When Ni4GaGe3 (Cm) is calculated with r2SCAN meta-GGA, the spectral width of the hyperbolic regime is 0.00 eV and the mean imaginary part of the interband dielectric function from 800 to 2500 nm is 27. Experimentally, unstrained VIr (P4/mmm) has a volume of 13.79 Å³/atom (diffraction). When L10 VIr (P4/mmm) (+1% biaxial strain in the (100) plane) is calculated with AM05, the average volume per atom is 14 Å³ per atom. When hexagonal ytterbium silicide (YbSi2) (P6/mmm) is calculated with r2SCAN meta-GGA, the degree of elongation of the equilibrium particle shape is 1.08, the flatness of the minimum-surface-energy crystal shape is 1, the relative area of the most exposed facet family in the Wulff construction is 50 %, the weighted surface energy of the Wulff shape is 0.761 J/m^2, the formation energy of a 5 nm nanoparticle is -0.419 eV per atom and the degree of sphericity of the equilibrium crystal habit is 0.94. When hexagonal hafnium iridium arsenide (Hf6IrAs2) (P-62m) is calculated with r2SCAN meta-GGA, the minimum hafnium–iridium bond distance d_min is 2.63 Å and the minimum hafnium–arsenic bond distance d_min is 2.83 Å. We ran r2SCAN meta-GGA on AlPt3 (Pm-3m) and found that its lowest optical-branch frequency at the BZ center (negative for an imaginary mode) is 99.48 cm^-1. When Sn9Ge3Si8 (C2) (+1% uniaxial strain along [001]) is calculated with HSE06 hybrid DFT, the calculated band gap is 0.4 eV. We ran r2SCAN meta-GGA on NaAlAsH (P63mc) and found that its E_hull is 0.0 meV atom⁻¹, its atomisation energy per atom is 3.02 eV per atom and its ρ is 2.81 g/cm^3. Experimentally, S2Sn (P-3m1) has a band gap of 2.17 eV. When 1T-S2Sn is calculated with r2SCAN meta-GGA, the calculated band gap is 1.9 eV. When WAu3 (P63/mmc) is calculated with DFT (PBEsol), the ΔHf is 0.5 eV per atom. We ran r²SCAN with hybrid band edges on amorphous Sc0.8Ga0.2O1.5 on GaN (remark: a learned potential made the glass) and found that its valence band discontinuity (hole barrier) is 1.089 eV. We ran HSE06 hybrid DFT on ZnTaO3 (P-31m) and found that its calculated band gap is 2.4 eV. We ran HSE12 on tin substituting for zinc in rhombohedral intermetallic Sc4Ru2ZnGa (R-3m) (site fraction 1/4) and found that its density of states N(E) averaged over approximately EF ± 0.4 eV is 0.384 states/eV per atom.